Au3 Cu1 (Pm-3m), -3% uniaxial strain along [111] / EAM (force field) (remark: without LO-TO splitting) / top optical phonon 187 cm⁻¹
Cu3 Se2 Te2 V1 (Cmm2), (110) face / DFT (r2SCAN) (remark: may be polar) / surface energy 0.55 J/m²
Co2 Ru1 Sc3 (P4/mmm) / DFT (r2SCAN) / shear modulus 64.3 GPa / Young's modulus 162 GPa / Poisson ratio 0.26 / density 6.20 g/cm³ / hydrostatic bulk modulus 112 GPa / universal anisotropy index 0.20
W7 Zr1 (P4/mmm), (312) face / r2SCAN+rVV10 / work function 4.14 eV
Ba1 In2 Mg5 (Immm) / DFT (r2SCAN) / absorption of a small sphere in water (400 to 700 nm) 13 μm²/μm³ / absorption of a small sphere in water (700 to 1350 nm) 4.7 μm²/μm³
CdSe0.977O0.023 (P63mc), random alloy / hybrid DFT (HSE06) / theoretical band gap with spin-orbit coupling 1.38 eV
Nd1 S2 Tl1 (R-3m), Tl vacancy (V_{Tl}) / hybrid DFT (HSE06) (remark: 4f levels left out) / transition level above valence band (0/-1) 0.00 eV / transition level below conduction band (0/-1) 2.16 eV
Ni3 Se4 Te2 (C2/m), (001) face, terminated by Ni over Se / DFT (r2SCAN) / work function 5.10 eV
wurtzite-derived MgGeN2 / DFT (r2SCAN) / shear modulus 92 GPa / Young's modulus 232 GPa
Hf1 In3 Ti6 V2 (Cmmm) / PET-OMat-S (machine-learned potential) / lowest optical phonon at the zone centre (negative if imaginary) 48.12 cm⁻¹
Co1 Pt3 (Cmmm) / DFT (r2SCAN) / mean Bader charge (Co) 0.70 e / mean Bader charge (Pt) -0.23 e
Al4 Cu4 Ga1 Mg7 Se16 (P-4) / DFT (r2SCAN) / density 4.03 g/cm³ / energy above competing phases 57 meV/atom / cohesive energy 3.67 eV/atom
melt-quenched amorphous B0.58Si0.42O1.537N0.116 / r2SCAN with HSE06's shift (remark: a learned potential made the glass) / theoretical Tauc gap 6.333 eV / refractive index at 633 nm 1.504
B1 K1 S3 Tl2 (P21/m) / r2SCAN+rVV10 / volume 24.7 Å³ per atom
Er1 Mg2 (Fd-3m) / SevenNet-l3i5 (machine-learned potential) / volume 25.4 Å³ per atom [measured: Er1 Mg2 (P63/mmc): volume = 25.20 Å³/atom (diffraction)]
V3WC4 (Pm-3m), interstitial H / DFT (r2SCAN) (remark: in a cell of 16 atoms) / binding energy of one added H atom -1.35 eV / volume that one added H atom takes up 3.0 Å³
O1 Sc6 (P-31m) / DFT (r2SCAN) / shear modulus 45 GPa / Young's modulus 112 GPa
Ag1 F6 Rb2 (I4/mmm) / r2SCAN shifted to the HSE06 gap / refractive index at long wavelengths 1.70 / electronic permittivity 2.90 / refractive index at 589 nm 1.80 / birefringence at long wavelengths 0.047 / birefringence at 589 nm 0.118 / onset of direct absorption at 1 per μm 2.41 eV
Ag1 Mg2 Y1 (Cmcm) / DFT (r2SCAN) / field gradient Vzz (Ag) 3.85 ×10²¹ V/m² / field gradient's asymmetry (Ag) 0.18
Au1 Ba2 In1 O4 (P4/mmm) / DFT (r2SCAN) / nearest neighbours (Au–O) 2.00 Å / nearest neighbours (In–O) 2.08 Å / nearest neighbours (Ba–O) 2.83 Å
Ca3SeO6 (R-3), electrons / HSE06 + SOC / Seebeck coefficient at 600 K (doping 1e+18 per cm³) -546 μV/K / Seebeck coefficient at 600 K (doping 1e+19 per cm³) -349 μV/K / Seebeck coefficient at 600 K (doping 1e+20 per cm³) -168 μV/K / Seebeck coefficient at 600 K (doping 1e+21 per cm³) -50 μV/K
Be3 Co1 Ni2 (Cmmm) / DFT (r2SCAN) / volume 8.6 Å³ per atom
Gd2 Hf1 O5 (Cmcm) / DFT (r2SCAN) / isochoric specific heat at 298 K 0.281 J/(g K)
B1 Cr1 Ni1 (C2/m) / DFT (r2SCAN) / electrons per atom (filled shells, Cr 3d) 5.1 / band centre from the Fermi level (filled shells, Cr 3d) -2.46 eV / electrons per atom (filled shells, Ni 3d) 8.8 / band centre from the Fermi level (filled shells, Ni 3d) -2.46 eV / electrons per atom (filled shells, B 2p) 2.7 / band centre from the Fermi level (filled shells, B 2p) -4.74 eV
Bi8 Se9 (R-3m) / r2SCAN+D4 / shear modulus 18 GPa / Young's modulus 46 GPa
C22H32N2NiO10 (P1) / r2SCAN+rVV10 / bulk over shear modulus 2.60 / longitudinal sound speed 4.24 km/s / transverse sound speed 2.14 km/s / mean sound speed 2.40 km/s / Debye temperature 353 K / minimum lattice thermal conductivity 1.2 W/(m K)
Hf1 N1 Ti4 (C2/c) / DFT (r2SCAN) / elastic constant (C11) 240 GPa / elastic constant (C12) 87.2 GPa / elastic constant (C13) 80.8 GPa / elastic constant (C22) 226 GPa / elastic constant (C23) 114 GPa / elastic constant (C33) 241 GPa
Ag1 La1 Te1 (P4/nmm) / vdW-DF2 / density of states within about 0.2 eV of the Fermi level 0.232 states/eV per atom
Ir6 Si4 Y1 (P-6m2) / DFT (r2SCAN) / mean interband ε2 from 800 to 2500 nm 26
LaSbS (P4/nmm) / r2SCAN+rVV10 / colour CIELAB (L*) 67 / colour CIELAB (a*) -1 / colour CIELAB (b*) 9 / colour CIELAB (C*) 9
In2 O5 Sr2 (C2/m), hole carriers / HSE06 + SOC / Seebeck coefficient at 300 K (doping 1e+18 per cm³) 652 μV/K / Seebeck coefficient at 300 K (doping 1e+19 per cm³) 454 μV/K / Seebeck coefficient at 300 K (doping 1e+20 per cm³) 258 μV/K / Seebeck coefficient at 300 K (doping 1e+21 per cm³) 93 μV/K
Ta5 Ti2 (I4/mmm) / DFT (r2SCAN) / bulk modulus 162 GPa